First-principles data

| Formula | Space group | measured | Theory | Result |
|---|---|---|---|---|
| cotunnite-type barium fluoride (BaF2) | - | BaF2 (Fm-3m): Grüneisen parameter 1.8 (298 K), standard entropy 96.4 J/(mol K) (298 K); BaF2 (cubic, Fm-3m): heat capacity 70.5 J/(mol K) (274 K) | r2SCAN meta-GGA | lowest optical phonon at the zone centre (negative if imaginary) 44.26 cm⁻¹; mean linear thermal expansion coefficient at 300 K 20.70 10⁻⁶/K; mean Grüneisen parameter at 300 K 1.765; heat capacity at constant pressure at 300 K 71.94 J/(mol K); entropy at 298.15 K 97.98 J/(mol K) |
| trigonal MgBe2P2 | #164 | - | r2SCAN meta-GGA | lowest optical phonon at the zone centre (negative if imaginary) 172.6 cm⁻¹; mean linear thermal expansion coefficient at 300 K 10.81 10⁻⁶/K; thermal expansion coefficient across the c axis at 300 K 9.555 10⁻⁶/K; thermal expansion coefficient along the c axis at 300 K 13.34 10⁻⁶/K; mean Grüneisen parameter at 300 K 1.317; heat capacity at constant pressure at 300 K 101.00 J/(mol K) |
| rhombohedral silver indium telluride (AgInTe2) | #160 | AgInTe2 (chalcopyrite, I-42d): linear thermal expansion coefficient 4.3 10⁻⁶/K (polycrystal) | DFT (PBEsol) | lowest optical phonon at the zone centre (negative if imaginary) 25.59 cm⁻¹; mean linear thermal expansion coefficient at 300 K 5.959 10⁻⁶/K; mean Grüneisen parameter at 300 K 0.618; heat capacity at constant pressure at 300 K 98.28 J/(mol K); entropy at 298.15 K 192.48 J/(mol K) |
| trigonal GeSi3 | #164 | - | PET-OMAD-S (machine-learned potential) | lowest optical phonon at the zone centre (negative if imaginary) 59.74 cm⁻¹; mean linear thermal expansion coefficient at 300 K 1.712 10⁻⁶/K; thermal expansion coefficient across the c axis at 300 K 4.373 10⁻⁶/K; thermal expansion coefficient along the c axis at 300 K -3.610 10⁻⁶/K; mean Grüneisen parameter at 300 K 0.252; heat capacity at constant pressure at 300 K 83.60 J/(mol K) |
| A15 Ti3Pd | - | - | r2SCAN meta-GGA | lowest optical phonon at the zone centre (negative if imaginary) 136.2 cm⁻¹; mean linear thermal expansion coefficient at 300 K 9.618 10⁻⁶/K; mean Grüneisen parameter at 300 K 1.690; heat capacity at constant pressure at 300 K 98.36 J/(mol K); entropy at 298.15 K 128.76 J/(mol K) |
| cubic TiIrBi | #216 | - | r2SCAN meta-GGA | lowest optical phonon at the zone centre (negative if imaginary) 164.0 cm⁻¹; mean linear thermal expansion coefficient at 300 K 7.428 10⁻⁶/K; mean Grüneisen parameter at 300 K 1.775; heat capacity at constant pressure at 300 K 71.73 J/(mol K); entropy at 298.15 K 106.23 J/(mol K) |
| CdSb2 | Pna21 | - | DFT (PBEsol) | lowest optical phonon at the zone centre (negative if imaginary) 30.12 cm⁻¹; mean linear thermal expansion coefficient at 300 K 5.685 10⁻⁶/K; mean Grüneisen parameter at 300 K 0.572; heat capacity at constant pressure at 300 K 72.90 J/(mol K); entropy at 298.15 K 136.86 J/(mol K) |
| W2CoB2 | Immm | - | DFT (PBEsol) | lowest optical phonon at the zone centre (negative if imaginary) 171.2 cm⁻¹; mean linear thermal expansion coefficient at 300 K 5.330 10⁻⁶/K; mean Grüneisen parameter at 300 K 1.774; heat capacity at constant pressure at 300 K 99.60 J/(mol K); entropy at 298.15 K 102.15 J/(mol K) |